Computed values

- CuGaC4N4 in P-43m, cubic: MACE-MPA-0 (machine-learned potential) volume 20 Å³/atom
- NaLiSe in P4/nmm: GGA-PBEsol volume 20 Å³/atom
- Cr4Mn2Zn3C3 in C2/c: r²SCAN volume 12 Å³/atom
- CaMgHgCl6 in P-31c: r2SCAN+rVV10 volume 25 Å³/atom
- NH4NaNi3(P2O7)2·2H2O in C2/c, monoclinic: r2SCAN+U volume 10 Å³/atom; vs expt.: volume 9.92 Å³/atom (diffraction)
- Sc5PdPt4 in P4/mmm, tetragonal: r²SCAN volume 18 Å³/atom
- Tl3Br7F in Cm, monoclinic: r2SCAN+rVV10 volume 31 Å³/atom
- Cu2CdGeS3Se in Cm: r²SCAN volume 21 Å³/atom
- Na2LiBa3SbBi2 in Amm2, orthorhombic: vdW-DF-cx volume 34 Å³/atom
- Bi3NbO7 in P-1, triclinic: r2SCANh volume 15 Å³/atom
- Pd20Ag3P6 in Fm-3m, cubic: r²SCAN volume 15 Å³/atom
- ordered Mg0.25Hg0.25Zn0.5Te in R3m, rhombohedral: r²SCAN volume 32 Å³/atom
- RbKPaO4 in I4mm, tetragonal: r²SCAN volume 19 Å³/atom
- Cd12Zn3SnSe16 in I-43m, cubic: r2SCAN+rVV10 volume 28 Å³/atom
- Mg2BrI3 in Pm, -3% uniaxial strain along [010]: rVV10 volume 33 Å³/atom
- WRu4Al3 in P4/mmm, tetragonal: r²SCAN volume 14 Å³/atom
- Li2Tl2MgF6 in R-3m: r²SCAN volume 14 Å³/atom
- YScAg2 in P4/mmm, tetragonal: r²SCAN volume 22 Å³/atom
- GdTi4C2O4 in Cmcm, orthorhombic: r²SCAN volume 11 Å³/atom
- Hf2ZrN2 in R-3m, rhombohedral: r²SCAN volume 14 Å³/atom
- Ba2AuIn4Ge3 in P-4m2, tetragonal: r²SCAN volume 27 Å³/atom
- YFe3CoB in P6/mmm, hexagonal: r²SCAN volume 13 Å³/atom
- eta-AuSn4 in Ccce, -0.8% biaxial strain in the (010) plane: r²SCAN volume 25 Å³/atom; vs expt.: unstrained AuSn4 (Aea2): volume 24.84 Å³/atom (diffraction)
- ordered Sc0.5Al0.5N in P-4m2, tetragonal: r2SCAN0 volume 12 Å³/atom
- CrZn2Al in P4/mmm, tetragonal: r²SCAN volume 14 Å³/atom
- ordered Ga0.4Al0.6P0.6As0.4 in R3m, rhombohedral, +0.5% isotropic strain within the (0001) plane: GGA-PBEsol volume 21 Å³/atom
- HfS3 in P21/m, monoclinic, uniaxially strained by +0.5% along [010]: rev-vdW-DF2 volume 20 Å³/atom
- K2CuGa3Se6 in C2/c, monoclinic: LAK volume 27 Å³/atom; vs expt.: volume 26.18 Å³/atom (293 K, diffraction)
- WRe3C2 in P-6m2: r²SCAN volume 12 Å³/atom
- Mg2Cd2HgSeTe4 in Cm, -1% biaxial strain in the (010) plane: r²SCAN volume 33 Å³/atom
- CoNi7Si2Ge2 in Pm, +1% biaxial strain in the (010) plane: PET-OMat-S (machine-learned potential) volume 12 Å³/atom
- TiMo4 in C2/m, monoclinic: MACE-MPA-0 (machine-learned potential) volume 16 Å³/atom